{"formula": "AgAs3O6", "sg": "#10", "xc": "GGA-PBEsol", "calculated Eg [eV]": 0.00}
{"formula": "ordered BiTe0.5S2.5", "sg": "#63", "xc": "HSE", "calculated Eg [eV]": 0.67}
{"formula": "NaInGe", "sg": "F-43m", "xc": "r²SCAN", "calculated Eg [eV]": 0.00}
{"formula": "SiN2", "sg": "Pa-3", "case": "-2.4% biaxial strain in the (001) plane", "xc": "r²SCAN", "calculated Eg [eV]": 5.94}
{"formula": "CsIO3", "sg": "#108", "lab value": "CsIO3 (R3m): band gap = 4.2 eV (powder)", "xc": "G0W0 with spin-orbit coupling", "calculated Eg [eV]": 5.43}
{"formula": "ZrPd5Ag2", "sg": "I4/mmm", "case": "(100) surface, 6.0 Å film", "xc": "HSE12", "calculated Eg [eV]": 0.00}
{"formula": "Sn3CdTe4", "sg": "#166", "lab value": "Sn3CdTe4 (rock salt, Fm-3m): optical gap = 0.8 eV (film, 298 K, direct, approximate, optical transmission)", "xc": "N12", "calculated Eg [eV]": 0.00}
{"formula": "BaBi2CoO2(PO4)2", "sg": "P21/c", "xc": "HSE", "calculated Eg [eV]": 4.12}